Simulation summary

Ca2RhSn6 (Amm2) / DFT-r2SCAN / plasma frequency: 4.36 eV / rms Fermi velocity: 6.12 ×10⁵ m/s / resistivity times mean free path: 17.5 ×10⁻¹⁶ Ω m² / lowest plasma frequency: 2.49 eV / highest plasma frequency: 5.10 eV / resistivity times mean free path along best axis: 13.0 ×10⁻¹⁶ Ω m²
orthorhombic Na₃RhH₆ (Pnma, orthorhombic) / DFT-r2SCAN / highest phonon frequency: 2007 cm-1 / mean phonon frequency: 695 cm-1 / Debye temperature of the mean phonon frequency: 1334 K / widest phonon gap: 504 cm-1 / zero point energy: 129.3 meV/atom / isochoric specific heat at 298 K: 0.779 J/(g K)
triclinic Ba₃YTi₂O₈ (P-1, triclinic) / r2SCAN+U shifted to the HSE06 gap / refractive index at 589 nm (nearly perpendicular to the ab plane): 1.66 / refractive index at 589 nm (at 35° from a): 2.07 / refractive index at 589 nm (at 50° from b): 2.22
monoclinic La₆BiAs₂S₃ (C2/m, monoclinic) / r2SCAN+rVV10 / reflectance (450 nm): 29 % / reflectance (550 nm): 28 % / reflectance (633 nm): 23 % / reflectance (650 nm): 22 %
tetragonal K₂CaCdAs₂ (P-4m2, tetragonal) / r2SCAN+rVV10 / hole mass (in the ab plane): 0.76 m_e / hole mass (along c): 30 m_e
orthorhombic NaSc(SeO₃)₂ (Pnma, orthorhombic), on the r2SCAN structure / r2SCAN with independent particles and HSE06's gap, where absorption reaches 1 per μm (remark: by direct transitions alone, 0.23 eV above the indirect gap) / calculated optical gap: 5.61 eV [experiment: optical gap 5.5 eV (298 K, UV-vis diffuse reflectance)]
tetragonal Ra₂SnO₄ (I4/mmm, tetragonal) / DFT-HSE06 / calculated least direct gap: 4.22 eV / calculated band gap with spin-orbit coupling: 3.79 eV / calculated least direct gap with spin-orbit coupling: 4.10 eV
RuTeSe (P2/m) / DFT-r2SCAN / formation energy: -0.38 eV per atom
hexagonal Hf₄AuGaN₂ (P-6m2, hexagonal) / DFT-r2SCAN / lattice constant a: 3.231 Å / lattice constant c: 13.82 Å / density: 13.40 g/cm³ / mean distance to the nearest neighbour: 2.404 Å
Ag2In (C2/c) / DFT-r2SCAN / mean Bader basin volume (Ag): 18.8 Å³ / mean Bader basin volume (In): 19.2 Å³
rhombohedral Ba₆Y₂W₃O₁₈ (R-3m, rhombohedral), electron transport / r2SCAN + spin-orbit coupling / Seebeck coefficient at 900 K (doping 1e+18 per cm³): -768 μV/K / Seebeck coefficient at 900 K (doping 1e+19 per cm³): -569 μV/K / Seebeck coefficient at 900 K (doping 1e+20 per cm³): -370 μV/K / Seebeck coefficient at 900 K (doping 1e+21 per cm³): -165 μV/K
cubic terbium(III) nitride (Fm-3m, cubic) / r2SCAN+D4 / elastic constant C33: 360 GPa / elastic constant C44: 126 GPa / elastic constant C66: 126 GPa
tetragonal WPt₆Au (P4/mmm, tetragonal) / DFT-r2SCAN / volume: 15.5 Å³ per atom
rhombohedral NaTbS₂ (R-3m, rhombohedral), at 300 K / DFT-r2SCAN / lattice thermal conductivity within one 100 nm grain (a): 3.9 W/(m K) / lattice thermal conductivity within one 100 nm grain (b): 3.9 W/(m K) / lattice thermal conductivity within one 100 nm grain (c): 1.1 W/(m K)
tetragonal Au₂Ag₃ (I4/mmm, tetragonal), at 3 GPa / r2SCAN-L / volume: 17.5 Å³ per atom
Ce(SH)2Cl (P21/m) / DFT-r2SCAN / electrons per atom (filled shells, Ce 5d): 1.6 / electrons per atom (filled shells, Ce 4f): 1.2 / band centre from the valence band top (filled shells, Ce 4f): -0.20 eV / electrons per atom (filled shells, H 1s): 0.5 / band centre from the valence band top (filled shells, H 1s): -5.80 eV / electrons per atom (filled shells, S 3p): 4.6
tetragonal Ba₂CaCeGd₂Cu₂Ti₂O₁₄ (P4mm, tetragonal) / r2SCAN+U / field gradient Vzz (Ca): -2.96 ×10²¹ V/m² / field gradient's asymmetry (Ca): 0.00 / quadrupole coupling size (Ca): 2.92 MHz / highest NQR line (Ca): 0.626 MHz
orthorhombic Ca₇GeN₆ (Pbcn, orthorhombic) / DFT-r2SCAN / nearest neighbours (Ge–N): 1.88 Å / nearest neighbours (Ca–N): 2.30 Å
Ca19In8N7 (Fm-3m), neutral Ca vacancy, site 48h at 0 0.16 0.16, Ca-rich / DFT-r2SCAN / unrelaxed formation energy: 3.16 eV
cubic Li₆CoCl₈ (Fm-3m, cubic) / r2SCAN+U and HSE06 / strongest infrared line: 196 cm-1 / strongest infrared line's intensity: 4201 km/mol / total infrared intensity: 4570 km/mol / highest polar longitudinal frequency: 375 cm-1
tetragonal Au₆InSn (I4/mmm, tetragonal) / DFT-r2SCAN / colour CIELAB (L*): 86 / colour CIELAB (a*): 3 / colour CIELAB (b*): 5 / colour CIELAB (C*): 6
face-centered cubic Pt(100)/orthorhombic PtGe(101) / r2SCAN+rVV10 / work of separation: 3.74 J/m² / shortest distance across: 2.39 Å / contact potential: 0.759 eV
monoclinic Sr₃Fe₂MoO₉ (C2/m, monoclinic) / r2SCAN+U / volume: 12.2 Å³ per atom
HgSiPH (P3m1) / r2SCAN+rVV10 / formation energy: -0.03 eV per atom